Q: What does an optimally tuned hybrid with spin-orbit coupling give for barium lead fluoride (BaPb₂F₆) [P6̄, No. 174]?
A: The calculated electronic band gap is 6.37 eV.

Task: estimate the r²SCAN0 result for MgSiF₆ [Fm3̄m, No. 225].
Answer: calculated electronic band gap 11.49 eV

Task: estimate the an optimally tuned hybrid with spin-orbit coupling result for rubidium gold indium iodide (Rb₂AuInI₆) [C2/m, No. 12].
Answer: calculated electronic band gap 2.18 eV

Q: What does HSE06 give for tetragonal GeO₂?
A: The calculated electronic band gap is 3.53 eV.
Experimentally, GeO2 (P42/mnm) has a band gap of 4.68 eV (rutile).

Q: What does PBE give for GeSc₂SeTe₃ [Imm2, No. 44]?
A: The calculated electronic band gap is 0.32 eV.

Q: What does GW (G0W0@PBE) give for α-quartz-type BeF₂?
A: The calculated electronic band gap is 12.95 eV.

Q: What does PBEsol give for lanthanum rhodium germanide (LaRhGe₃) [I4mm, No. 107]?
A: The calculated electronic band gap is 0.00 eV.
Experiment gives LaRhGe3 (I4mm) a band gap of 0 eV (a metal, no gap).

Q: What does HSE06 give for Rb2BiSbTe4 [P2/m]?
A: The calculated electronic band gap is 1.28 eV.

Q: What does r2SCAN give for zirconium aluminum carbide (ZrAl₃C₃) [R3m, No. 160]?
A: The calculated electronic band gap is 0.00 eV.

Task: estimate the PBE+D3(BJ) result for zinc-blende InP [F-43m] (-1.2% uniaxial strain along [111]).
Answer: calculated electronic band gap 0.59 eV
Experiment gives InP (F-43m) a band gap of 1.3 eV (p-type).

Q: What does HSE06 give for CaPbPoTe [P4/mmm, No. 123]?
A: The calculated electronic band gap is 0.97 eV.

Q: What does WC give for CaPd₅ intermetallic [P6/mmm, No. 191]?
A: The calculated electronic band gap is 0.00 eV.

Task: estimate the HSE06 result for sodium indium oxide (NaInO₂) [P6₃/mmc, No. 194].
Answer: calculated electronic band gap 3.49 eV
Experiment gives NaInO2 (layered structure) a band gap of 3.9 eV.

Q: What does r²SCAN+rVV10 give for LiAlSnSe4 [I-4]?
A: The calculated electronic band gap is 2.25 eV.

Q: What does GW (G0W0@PBEsol) give for zinc-blende SiGe [F4̄3m, No. 216] (-1% biaxial strain in the (001) plane)?
A: The calculated electronic band gap is 0.88 eV.
As measured, Si0.5Ge0.5 (alloy, amorphous) has an optical gap of 1.45 eV (film, hydrogenated a-Si,Ge:H, about 50 at.% Ge, glow discharge, Tauc plot).

Q: What does HSE06@PBE give for zinc selenide (ZnSe) (+1.6% biaxial strain in the (001) plane)?
A: The calculated electronic band gap is 2.22 eV.
In experiments on unstrained ZnSe (F-43m), the band gap is 2.67 eV (300 K, direct).

Q: What does PBEsol give for antifluorite Rb₂S [Fm3̄m, No. 225]?
A: The calculated electronic band gap is 1.99 eV.

Task: estimate the rev-vdW-DF2 result for tantalum niobium silicide (TaNbSi₄) [P4/mmm, No. 123].
Answer: calculated electronic band gap 0.00 eV

Task: estimate the r²SCAN+D4 result for C₃H₄O₂Se [P1, No. 1].
Answer: calculated electronic band gap 3.14 eV

Task: estimate the DD-r²SCANH with spin-orbit coupling result for Sr₃O(O₂)₂ [C2/m, No. 12].
Answer: calculated electronic band gap 6.49 eV

Task: estimate the WC result for alpha-MoSi₂ [I4/mmm, No. 139].
Answer: calculated electronic band gap 0.00 eV

Task: estimate the DD-r²SCANH with spin-orbit coupling result for Au₂ICl [I4₁md, No. 109].
Answer: calculated electronic band gap 3.01 eV

Q: What does r2SCAN give for TaVW₂ intermetallic [F4̄3m, No. 216]?
A: The calculated electronic band gap is 0.00 eV.

Q: What does HSE06 give for SrCa2SnS4 [R-3m]?
A: The calculated electronic band gap is 2.38 eV.

Q: What does HSE06 give for mercury cadmium telluride (HgCdTe₂) [I4̄2d, No. 122]?
A: The calculated electronic band gap is 0.75 eV.

Task: estimate the HSE06 result for Cs2PbTa2O7 [Imm2].
Answer: calculated electronic band gap 4.10 eV

Q: What does LDA give for yttrium boride (YB₆) [Pm3̄m, No. 221] (at 5 GPa)?
A: The calculated electronic band gap is 0.00 eV.

Q: What does r2SCAN give for cooperite (PtS) (at 4 GPa)?
A: The calculated electronic band gap is 0.77 eV.
As measured, PtS (tetragonal, B17, P42/mmc) at ambient pressure has an optical gap of 0.8 eV (polycrystal).

Task: estimate the r2SCAN result for zirconium molybdenum aluminum nitride (Zr₃MoAl₂N₂) [P3m1, No. 156] (on the lattice of Ti3MoAl2N2).
Answer: calculated electronic band gap 0.00 eV

Q: What does HSE06@PBE give for lanthanum tantalum oxide (LaTaO₄) [P4̄m2, No. 115] (at 4.5 GPa)?
A: The calculated electronic band gap is 3.87 eV.

Q: What does GW (G0W0@PBE) give for rock-salt RbBr [Fm3̄m, No. 225]?
A: The calculated electronic band gap is 6.95 eV.
Experimentally, it has a band gap of 7.5 eV (at an uncertain temperature).

Q: What does HSE06 give for LiCoS2 [P-3m1]?
A: The calculated electronic band gap is 1.79 eV.